* RbAuTe (P63/mmc): DFT-HSE06 calculated energy band gap 0.00 eV
* KAg3ZrS4 (P-43m): r²SCAN+rVV10 calculated energy band gap 1.65 eV
* HfZrV6Ge4 (Amm2): HISS calculated energy band gap 0.00 eV
* ZrTe2 (R-3m): HSEsol calculated energy band gap 0.00 eV
* ScZrTi2As2 (I4mm), on the lattice of ScZrTi2Sb2: WC calculated energy band gap 0.00 eV
* SnP2S6 (R3): DFT-HSE06 calculated energy band gap 2.16 eV; vs measured: band gap 2.3 eV (layered rhombohedral R3, single crystal, UV-Vis-NIR transmission)
* Mg2AgAlTe4 (I-42m): WC calculated energy band gap 1.66 eV
* CsK3As2O5 (Cm): DFT-HSE06 calculated energy band gap 4.33 eV